Simulation summary

Task: estimate the HSEsol result for Ru4Zr3Ge (Im-3m).
Answer: bulk modulus B 224 GPa

Task: estimate the GGA-PBEsol result for ZnCu2I3Cl (Cm).
Answer: bulk modulus B 29 GPa

Q: What does r2SCAN meta-GGA give for γ′-Ni3Al (Pm-3m)?
A: The bulk modulus B is 203 GPa.
Experimentally, it has a bulk modulus of 174.3 GPa (γ').

Q: What does r2SCAN meta-GGA give for Ruddlesden-Popper SnBa2O4?
A: The bulk modulus B is 110 GPa.

Q: What does r2SCAN+rVV10 give for ordered In0.25Al0.75Sb (P-43m)?
A: The bulk modulus B is 54 GPa.

Q: What does GGA-PBEsol give for Mg4N2ClI (R-3m)?
A: The bulk modulus B is 79 GPa.

Q: What does vdW-DF-cx give for B27 FeB?
A: The bulk modulus B is 304 GPa.
Measurements on FeB (Pnma) find a bulk modulus of 248 GPa (powder, X-ray diffraction in a diamond anvil cell to 24 GPa).

Task: estimate the r2SCAN meta-GGA result for NbSr5N4F2 (Amm2).
Answer: bulk modulus B 67 GPa